[r²SCAN] LaAlSn2 (space group Cmcm): ΔHf = -0.47 eV atom⁻¹
[r²SCAN+U] Li3NiFe3O8 (space group R-3m): average volume per atom = 9.5 Å^3/atom
[PET-OMAD-S+D3(BJ) (machine-learned potential)] ordered AlTe0.5Se0.5 (space group R3m), 2D sheet, 2 layers: cleavage energy Ecl = 0.41 J/m²
[Boltzmann equation in PET-MAD (on a structure that the potential relaxed and DFT didn't)] xenotime YPO4 (space group I41/amd), temperature: 600: MLIP-BTE ⟨κ_lat⟩ at 600 K = 7.90 W m-1 K-1, lattice thermal conductivity along the most conductive direction at 600 K from the Boltzmann transport equation with a machine-learned potential = 11.50 W m-1 K-1, lowest principal lattice thermal conductivity (LTC) at 600 K from a phonon BTE calculation with a machine learning potential (MLP) = 6.10 W m-1 K-1, lattice thermal conductivity anisotropy ratio κ_max/κ_min at 600 K (BTE, machine-learned potential) = 1.87, mean lattice contribution to the thermal conductivity at 600 K with all elements monoisotopic (Boltzmann equation, machine-learnt potential) = 7.90 W m-1 K-1, MLIP-BTE average phonon linewidth normalized by frequency at 600 K = 2.2 %
[r²SCAN] YCo2Al5 (space group Immm): net spin moment = 0.00 μB per atom
[r²SCAN+rVV10] VSeS3 (space group P-1): effective mass of electrons = 1.53 m_0
[GGA-PBEsol] Mg3P2 (space group P-3m1): static εr = 21.0
[r²SCAN] NaAlSi (space group P4/nmm): density of states N(E) averaged over approximately EF ± 0.2 eV = 0.095 states/eV per atom, directionally averaged bare plasma frequency = 1.609 eV, in-plane Drude plasma frequency = 1.956 eV, orientationally averaged ρλ figure of merit = 82.48 10⁻¹⁶ Ω m², ρλ figure of merit for basal-plane transport = 57.17 10⁻¹⁶ Ω m², ρλ product along [001] = 720.9 10⁻¹⁶ Ω m²
[GW (G0W0@PBEsol)] cubic AlAs, +1% biaxial strain in the (111) plane: theoretical E_gap = 1.90 eV; vs observed: unstrained AlAs (cubic, F-43m): band gap = 2.16 eV (indirect)
[r²SCAN+U+rVV10] Tl8Co3Cl14 (space group C2/m): largest atomic magnetic moment = 2.62 Bohr magnetons, net magnetization = 0.00 T
[r²SCAN] BaCu3S3 (space group Pm-3n): ΔHf = -0.91 eV atom⁻¹
[r²SCAN+U] Mn2Mo2O7F2 (space group P2/m): calculated density = 4.14 g/cm³, formation energy ΔEcp relative to the most competing phases = 71 meV per atom
[PET-MAD-S 1.6 (machine-learned potential)] Zr2MoN (space group P6_3/mmc): average volume per atom = 16.1 Å^3/atom
[r²SCAN+rVV10] Gd2GeCl2 (space group P-3m1): energy per unit area required to peel a layer from the bulk = 13.6 meV Å⁻²
[G0W0@r²SCAN] Ti2O3S (space group C2), start: r²SCAN: smallest direct quasiparticle gap from G0W0 on top of r2SCAN = 1.84 eV, direct QP gap minus fundamental QP gap (G_0W_0 from r2SCAN) = 0.28 eV
[GLLB-SC] CaMg2Sb2 (space group P-3m1), at 2 GPa: theoretical E_gap = 1.58 eV
[r²SCAN] La2MgHfO6 (space group P21/c): ΔHf = -3.63 eV atom⁻¹
[GFN1-xTB (tight binding)] PbGeSi6 (space group P3m1): wavenumber of the lowest-lying optical phonon at the Brillouin zone centre (negative if imaginary) = 34.94 cm⁻¹
[r²SCAN+rVV10] ordered MnSe0.5S0.5 (space group R-3m): net spin moment = 0.00 μB per atom
[r²SCAN] Ba3CuPdO5 (space group Cmmm): calculated density = 6.17 g/cm³, cohesive energy = 4.83 eV atom⁻¹
[r²SCAN] IrPt2B2H (space group P63/mmc), no spin: average volume per atom = 10.6 Å^3/atom
[r²SCAN+rVV10] orthorhombic CaCl2 (space group Pnnm) (remark: without LO-TO splitting): ω_max(Γ) = 255 cm⁻¹
[PBE+D3(BJ)] CdCl2 (space group R-3m), at 6 GPa: wavenumber of the lowest-lying optical phonon at the Brillouin zone centre (negative if imaginary) = 157.6 cm⁻¹, κL perpendicular to c at 300 K = 4.232 W m-1 K-1
[PET-OMAD-S (machine-learned potential)] NbMo2 (space group P-3m1): C44 = 91.71 GPa, Poisson's ratio νH in the Hill approximation = 0.349, longitudinal wave velocity of the polycrystalline aggregate = 5.726 km/s, polycrystalline shear wave velocity = 2.758 km/s, Debye temperature from elastic constants = 366.6 K
[HSE] VO2F (space group Cc): theoretical E_gap = 3.32 eV
[r²SCAN] tetragonal PbTiO3, +2% biaxial strain in the (001) plane: theoretical E_gap = 2.00 eV
[PET-OMAD-S (machine-learned potential)] AlYO3 (space group P3m1): wavenumber of the lowest-lying optical phonon at the Brillouin zone centre (negative if imaginary) = 133.4 cm⁻¹
[r²SCAN] Y3Pd4 (space group R-3): width of the energy window where the principal components of Re ε differ in sign = 0.00 eV, chroma C* = 8, CIELAB L* = 74, color coordinate a* = 6, b* = 5, smallest eigenvalue of the plasma frequency tensor = 2.86 eV
[r²SCAN] K2W3O9(TeO3) (space group P2_1/c): ΔHf = -2.16 eV atom⁻¹
[r²SCAN] ScPdP (space group Pnma): average volume per atom = 15.8 Å^3/atom
[GGA-PBE] Li3CaH5 (space group Cmcm): net spin moment = 0.00 μB per atom
[GGA-PBEsol] rutile MgF2 (space group P42/mnm): Hill-averaged shear modulus GH = 51.97 GPa, VRH-averaged elastic modulus E = 133.2 GPa, C11 = 137.3 GPa, C12 = 91.66 GPa, C13 = 64.42 GPa; vs observed: shear modulus = 53.9 GPa, Young's modulus = 114 GPa (polycrystal, hot-pressed), C11 = 140.8 GPa (single crystal, 300 K), C12 = 89.5 GPa (sellaite, single crystal), C13 = 62.9 GPa (sellaite, single crystal)